First-principles data

According to PBEsol, C15 ZrCo2 (Fd-3m) has a formation energy per atom of -0.4 eV atom⁻¹. In experiments on it, the formation enthalpy is -107 kJ/mol (298 K, direct synthesis calorimetry).

At the WC level, La2Sn2O7 pyrochlore shows an orientationally averaged effective hole mass (harmonic average) of 1.064 m0.

According to r²SCAN, CdBe2Se3 (Fdd2, #43) has a Cd 4d orbital occupancy per atom of 10, a cadmium 4d band centre (filled states only, valence band top at zero) of -7.92 eV, a Se 4p orbital occupancy per atom of 4.6 and a selenium 4p band centre (filled states only, valence band top at zero) of -2.48 eV.

At the r²SCAN+rVV10 level, CaEuBr4 (P2/m, #10) shows a formation energy per atom of -2.3 eV atom⁻¹.

According to r²SCAN, VSbO4 (I41md) has a vibrational free energy F_vib at T = 50 K of 75 meV/atom, a vibrational free energy F_vib at T = 100 K of 74 meV/atom, a vibrational free energy F_vib at T = 200 K of 68 meV/atom, a vibrational free energy F_vib at T = 298 K of 56 meV/atom, a vibrational free energy F_vib at T = 600 K of -17 meV/atom and a vibrational free energy F_vib at T = 1000 K of -168 meV/atom.

At the r²SCAN level, SrNpTaO6 (P-31c, #163) shows a mean atomic volume of 15 Å³ per atom.

At the HSE06 level, MnCr2TeO8 (Cmmm) shows a calculated minimum direct energy gap of 1.83 eV and a calculated band gap including spin-orbit coupling of 1.49 eV.

At the r²SCAN level, YZrFe6B4 (Pmmm, #47) (remark: metallic, and in good metals electrons carry most of the heat) shows a bulk-to-shear modulus ratio of 1.86, a longitudinal sound velocity of 6.86 km s⁻¹, a S-wave velocity V_S of 3.84 km s⁻¹, a Debye-averaged speed of sound of 4.27 km s⁻¹, a Debye temperature of 570 K and a theoretical minimum κ_L of 1.6 W/(m·K).

According to r²SCAN+rVV10 shifted to the HSE06 gap, C15H10N4O2 (P-1, #2) has a threshold energy for direct absorption of 1 per micrometer of 3.77 eV, a calculated absorption threshold measured from the band-gap energy of 0.01 eV, a threshold energy for direct absorption of 10 per micrometer of 3.97 eV, an α_dir(589 nm) of 0.00 per μm and an ideal solar conversion efficiency of a 0.5 micron thick PV cell without phonon-assisted absorption of 0.3 %.

At the r²SCAN level, Ba4Rh2Ag5 (P2/m, #10) shows a mean imaginary dielectric constant ε₂ due to interband transitions at wavelengths of 800 to 2500 nm of 20.

According to r²SCAN, Sc3HfTi2N6 (C2/m, #12) has a C11 of 495 GPa, a C12 of 120 GPa, a C13 of 124 GPa, a C22 of 498 GPa, a C23 of 126 GPa and a C33 of 495 GPa.

At the r²SCAN+U+rVV10 level, FeI2F2 (Cmmm, #65) shows an EFG V_zz (F) of 6.36 ×10²¹ V/m² and a η_Q(F) of 0.01.

According to r²SCAN+rVV10, amorphous Sn71Zr29 oxide (remark: a learned potential made the glass) has a mass per unit volume of 6.189 g/cm^3, an E-modulus of 132.252 GPa, an average coordination number of the cations of 6.074, an average bond length of 2.092 angstrom and a formation energy relative to the pure elements of -2.279 eV atom⁻¹.

At the r²SCAN+rVV10 level, In2Se3 (R-3c, #167) (at a temperature of 300 K) shows a frequency ω at which the normalized cumulative κ_L reaches 50% of 36 cm-1 and a frequency ω at which the normalized cumulative κ_L reaches 90% of 106 cm-1.

According to r²SCAN, FeRuPtGa (F-43m, #216) has an interband ε_2 at 0.5 eV of 18, an interband ε_2 at 0.75 eV of 17, an interband ε_2 at 1 eV of 17, an interband ε_2 at 1.25 eV of 18, an interband ε_2 at 1.5 eV of 19 and an interband ε_2 at 2 eV of 27.

According to r²SCAN, a (02-21)-oriented surface of Mn6Fe7 (R-3m, #166) has a specific surface energy of 2.2 J/m2.

According to r²SCAN, PtCuAuZn (Pmmm, #47) has a N_5d(E_F) of Pt in states/(eV·Pt atom) of 0.14, a N_3d(E_F) of Cu in states/(eV·Cu atom) of 0.078, a N_5d(E_F) of Au in states/(eV·Au atom) of 0.039 and a N_3d(E_F) of Zn in states/(eV·Zn atom) of 0.006.

At the r²SCAN level, NpPt (Cmcm) shows a C11 of 133 GPa, a C12 of 76.7 GPa, a C13 of 94.0 GPa, a C22 of 152 GPa, a C23 of 93.2 GPa and a C33 of 138 GPa.

According to r²SCAN, Sr2Ir5Ga4 (Fmmm) has a L* of 77, a CIELAB a* of 3, a CIELAB b* of 5 and a C* (CIELAB color) of 6.

At the MS-PBEl level, a substitutional niobium impurity at the gallium site (Nb_Ga) in L12 Fe3Ga (Pm-3m, #221) (1 of 8 replaced) (remark: doubtful: it includes the strain energy of another functional's geometry) shows a ΔE_sub of 1.7 eV.

According to r²SCAN, LaScGa6 (P4/mmm, #123) has a L* of 88, a CIELAB a* of -1, a CIELAB b* of 2 and a C* (CIELAB color) of 2.

According to r²SCAN+rVV10, Rb3GaSb2 (Ibam, #72) has a bulk-to-shear modulus ratio of 1.78, a longitudinal sound velocity of 2.57 km s⁻¹, a S-wave velocity V_S of 1.46 km s⁻¹, a Debye-averaged speed of sound of 1.62 km s⁻¹, a Debye temperature of 141 K and a theoretical minimum κ_L of 0.26 W/(m·K).

According to HSE06, MnOs2Al3 (Cmmm, #65) (in the MnFe2Al3 lattice) has a total magnetic moment per atom of 0.0 μB/atom.

At the r²SCAN level, NbMnPt6 (P4/mmm, #123) shows an average QTAIM charge of Nb of 1.76 e, an average QTAIM charge of Mn of 1.10 e and an average QTAIM charge of Pt of -0.48 e.